Calculations on monoclinic In₆S₇ [P2₁/m, No. 11] (r2SCAN-optimized structure) with G0W0 from r2SCAN yield a theoretical band gap of 1.11 eV. Measurements on it find a band gap of 0.75 eV (intrinsic dark conductivity).
Calculations on BaLaNi2Bi2 [P-3m1] with LDA yield a theoretical band gap of 0.00 eV.
Calculations on orthorhombic CsPH₂ [Imm2, No. 44] with r2SCAN+rVV10 yield a theoretical band gap of 2.03 eV.
Calculations on triclinic Si₆CSn₄Ge [P1, No. 1] (-0.5% biaxial strain parallel to (010)) with HSE yield a theoretical band gap of 0.35 eV.
With HSE, we obtain for monoclinic Y₅PTe₅ [C2/m, No. 12] a theoretical band gap of 0.00 eV.
With HSE, we obtain for orthorhombic BiZn₂IrO₈ [Cmmm, No. 65] a theoretical band gap of 0.32 eV.
With HSE, we obtain for cubic TiFeNiAl [F4̄3m, No. 216] (+1.5% biaxial strain parallel to (001)) (remark: doubtful) a theoretical band gap of 0.00 eV.
Calculations on monoclinic K₆Ti₂OS₆ [P2₁/c, No. 14] with HSE yield a theoretical band gap of 3.65 eV.
Calculations on monoclinic CrP₄ [C2/c, No. 15] with GGA-PBE yield a theoretical band gap of 0.00 eV.
With G0W0 with spin-orbit coupling, we obtain for Na2CuP [Cmcm] a theoretical band gap of 1.08 eV.
Calculations on rhombohedral Ta₂WAl₃ [R3̄m, No. 166] (same cell size and shape as Hf₂WAl₃) with r²SCAN yield a theoretical band gap of 0.00 eV.
With PBE0, we obtain for CdI2-type MnI₂ a theoretical band gap of 4.46 eV. Experiment gives MnI2 (P-3m1) a band gap of 4.4 eV (film, 1 layer, scanning tunnelling microscopy and spectroscopy).